tetragonal SrScSi (P4/nmm) was studied in r²SCAN (remark: metallic, and in good metals electrons carry most of the heat), where its ratio of bulk to shear moduli (K/G) equals 1.38, its longitudinal sound velocity v$_L$ equals 5.23 km s⁻¹, its S-wave velocity V$_S$ equals 3.18 km s⁻¹, its Debye velocity equals 3.51 km s⁻¹, its Θ$_D$ equals 347 K and its glass limit of κ$_{lat}$ equals 0.71 W/(m K).
Within r²SCAN, hexagonal ScMg$_2$Ga$_6$ (P6/mmm) is found to have a B$_0$ of 70 GPa.
hexagonal ScHf$_5$ (P$\bar{6}$2m) was studied in r²SCAN, where its shear elastic modulus equals 61.2 GPa, its elastic modulus (E) equals 153 GPa, its Poisson's ratio (μ) equals 0.25, its density equals 11.5 g/cc, its bulk modulus −V(∂P/∂V) equals 100 GPa and its elastic anisotropy (universal index) equals 0.00.
Within r2SCAN+U, monoclinic Ca$_2$NiTa$_2$O$_8$ (C2/c) is found to have an average volume of calcium atoms by Bader partitioning of 11.3 Å3, an average volume of nickel atoms by Bader partitioning of 9.6 Å3, an average volume of tantalum atoms by Bader partitioning of 9.6 Å3 and an average volume of oxygen atoms by Bader partitioning of 13.2 Å3.
Within r²SCAN, trigonal Rb$_2$Pb$_2$Ti$_2$O$_7$ (P$\bar{3}$m1) is found to have an electron effective mass of 0.75 m_0.
tetragonal barium titanium trisulfide (BaTiS$_3$) (P4mm) was studied in r2SCAN+D3(BJ), where its average volume per atom equals 22 Å³ per atom. Measurements on BaTiS3 (P63/mmc) find a volume of 22.92 Å³/atom (diffraction).
Within r²SCAN, NiZn13 (C2/m) is found to have a stiffness coefficient c$_{11}$ of 167 GPa, a stiffness coefficient c$_{12}$ of 82.5 GPa, a stiffness coefficient c$_{13}$ of 67.6 GPa, a stiffness coefficient c$_{22}$ of 146 GPa, a stiffness coefficient c$_{23}$ of 77.6 GPa and a stiffness coefficient c$_{33}$ of 154 GPa.
Within r2SCAN shifted to the HSE06 gap, rhombohedral K$_2$CeTe$_3$O$_{12}$ (R$\bar{3}$m) is found to have an ordinary refractive index at 589 nm of 1.83 and a RI at 589 nm (along c) of 1.90.
Within r2SCAN and HSE06, monoclinic BaCu$_2$(TeO$_3$)$_2$Cl$_2$ (P2$_1$) is found to have a stiffness coefficient c$_{44}$ of 41.1 GPa, a stiffness coefficient c$_{55}$ of 16.9 GPa, a stiffness coefficient c$_{66}$ of 17.0 GPa, a stiffness coefficient c$_{15}$ of 1.8 GPa, a stiffness coefficient c$_{25}$ of 0.0 GPa and a stiffness coefficient c$_{35}$ of -1.1 GPa.
Within PET-OMat-S (machine-learned potential), V3Mo3Sb2 (R32) is found to have a ΔH$_f$ of -0.1 eV per atom.
ZrTi3Sb2P2 (P3m1) was studied in PBEsol+SOC, where its SC transition temperature (mu star = 0.10) equals 0.00 K and its SC transition temperature (mu star = 0.16) equals 0.00 K.
Within r²SCAN, rhombohedral LTP (LiTi$_2$(PO$_4$)$_3$) (R$\bar{3}$c) is found to have an asymmetry parameter η of the P EFG tensor of 0.11.